cubic rubidium tetrahydroborate [F-43m] by HSE06 → isotropic shear modulus 7.65 GPa, isotropic Young's modulus 19.1 GPa, isotropic Poisson's ratio 0.250, elastic constant C11 28.7 GPa, elastic constant C12 4.8 GPa, elastic constant C13 4.8 GPa
alpha-gallium(III) nitride by B3LYP → isotropic shear modulus 117 GPa, isotropic Young's modulus 290 GPa, isotropic Poisson's ratio 0.237, elastic constant C11 354 GPa, elastic constant C12 116 GPa, elastic constant C13 80.9 GPa [measured: shear modulus = 123 GPa (isotropic average of measured elastic constants), Young's modulus = 294 GPa, Poisson's ratio = 0.18 (single crystal, 298 K), C11 = 390 GPa (wurtzite), C12 = 145 GPa (single crystal, 300 K), C13 = 106 GPa (single crystal, 300 K)]
zirconium silicon sulfide [P4/nmm] by GGA-PBE → isotropic shear modulus 87.8 GPa, isotropic Young's modulus 214 GPa, isotropic Poisson's ratio 0.218, elastic constant C11 256 GPa, elastic constant C12 72.1 GPa, elastic constant C13 77.2 GPa
CsCl-type nickel titanium by revPBE+D3 → isotropic shear modulus 32.1 GPa, isotropic Young's modulus 90.9 GPa, isotropic Poisson's ratio 0.416, elastic constant C11 195 GPa, elastic constant C12 172 GPa, elastic constant C13 172 GPa [measured: Young's modulus = 83 GPa (austenite, approximate), Poisson's ratio = 0.33 (austenite, typical value for wire), C11 = 180 GPa (B2), C12 = 150 GPa (B2); TiNi (phase not stated): shear modulus = 27 GPa (parent (austenite) phase)]
ErVO4 [I41/amd] by rVV10 → isotropic shear modulus 52.5 GPa, isotropic Young's modulus 140 GPa, isotropic Poisson's ratio 0.334, elastic constant C11 259 GPa, elastic constant C12 52.5 GPa, elastic constant C13 87.6 GPa [measured: C11 = 256.6 GPa (Brillouin scattering), C12 = 53 GPa (Brillouin scattering), C13 = 79 GPa (Brillouin scattering)]
half-Heusler titanium cobalt antimonide by HSE06+D3 → isotropic shear modulus 98.3 GPa, isotropic Young's modulus 250 GPa, isotropic Poisson's ratio 0.272, elastic constant C11 341 GPa, elastic constant C12 104 GPa, elastic constant C13 104 GPa [measured: Young's modulus = 196 GPa (sound velocities)]
layered perovskite SRO214 by r²SCAN+rVV10 → isotropic shear modulus 78.3 GPa, isotropic Young's modulus 200 GPa, isotropic Poisson's ratio 0.277, elastic constant C11 304 GPa, elastic constant C12 76.1 GPa, elastic constant C13 79.6 GPa [measured: shear modulus = 66.8 GPa (a Voigt average, at room temperature, from the elastic constants, on a single crystal), C11 = 232 GPa (single crystal, 300 K, resonant ultrasound spectroscopy), C12 = 128 GPa (single crystal, 4 K, pulse-echo ultrasound), C13 = 85 GPa (tetragonal layered perovskite, single crystal, 4 K, resonant ultrasound spectroscopy)]
diamond-cubic Ge [Fd-3m] by r²SCAN0 → isotropic shear modulus 61.6 GPa, isotropic Young's modulus 147 GPa, isotropic Poisson's ratio 0.193, elastic constant C11 140 GPa, elastic constant C12 49.3 GPa, elastic constant C13 49.3 GPa [measured: shear modulus = 54.6 GPa, Young's modulus = 130 GPa, Poisson's ratio = 0.278 (diamond cubic, 125 to 375 K), C11 = 129 GPa (diamond), C12 = 47.7 GPa (300 K)]
β-lithium gallium oxide by BLYP → isotropic shear modulus 48.9 GPa, isotropic Young's modulus 122 GPa, isotropic Poisson's ratio 0.250, elastic constant C11 164 GPa, elastic constant C12 58.2 GPa, elastic constant C13 42.6 GPa
benitoite (BaTiSi3O9) by LDA → isotropic shear modulus 60.0 GPa, isotropic Young's modulus 155 GPa, isotropic Poisson's ratio 0.294, elastic constant C11 197 GPa, elastic constant C12 74.7 GPa, elastic constant C13 90.9 GPa
α-trimagnesium dibismuthide by r²SCANh → isotropic shear modulus 16.8 GPa, isotropic Young's modulus 44.4 GPa, isotropic Poisson's ratio 0.324, elastic constant C11 72.3 GPa, elastic constant C12 36.0 GPa, elastic constant C13 20.4 GPa [measured: shear modulus = 13.4 GPa (resonant ultrasound spectroscopy), Young's modulus = 36 GPa (by resonant ultrasound spectroscopy)]
galenobismutite (PbBi2S4) by GGA-PBE (remark: it relaxed far from the starting structure) → isotropic shear modulus 15.8 GPa, isotropic Young's modulus 40.5 GPa, isotropic Poisson's ratio 0.286, elastic constant C11 43.1 GPa, elastic constant C12 15.2 GPa, elastic constant C13 7.2 GPa
body-centered cubic niobium metal by BEEF-vdW → isotropic shear modulus 29.0 GPa, isotropic Young's modulus 82.4 GPa, isotropic Poisson's ratio 0.419, elastic constant C11 238 GPa, elastic constant C12 135 GPa, elastic constant C13 135 GPa [measured: shear modulus = 38 GPa (annealed), Young's modulus = 100 GPa (bcc), Poisson's ratio = 0.397 (bcc, 298 K), C11 = 246 GPa (single crystal, 300 K), C12 = 134.5 GPa (bcc)]
BaMnF4 [Cmc21] by MS2 → isotropic shear modulus 22.0 GPa, isotropic Young's modulus 58.5 GPa, isotropic Poisson's ratio 0.328, elastic constant C11 136 GPa, elastic constant C12 39.4 GPa, elastic constant C13 58.8 GPa
half-Heusler ErPdBi by SCAN → isotropic shear modulus 47.9 GPa, isotropic Young's modulus 123 GPa, isotropic Poisson's ratio 0.286, elastic constant C11 156 GPa, elastic constant C12 65.8 GPa, elastic constant C13 65.8 GPa [measured: Young's modulus = 110 GPa (half-Heusler, polycrystal, PEM)]
rutile GeO2 [P42/mnm] by HSEsol → isotropic shear modulus 157 GPa, isotropic Young's modulus 394 GPa, isotropic Poisson's ratio 0.258, elastic constant C11 353 GPa, elastic constant C12 203 GPa, elastic constant C13 194 GPa [measured: shear modulus = 150 GPa (tetragonal, isotropic average), Young's modulus = 378 GPa (tetragonal), Poisson's ratio = 0.256 (rutile, 293 K, Hill average of single-crystal elastic constants, ultrasonic pulse), C11 = 337.2 GPa (rutile structure, 298 K), C12 = 188.2 GPa (rutile structure, 298 K), C13 = 187.4 GPa (rutile structure, 298 K)]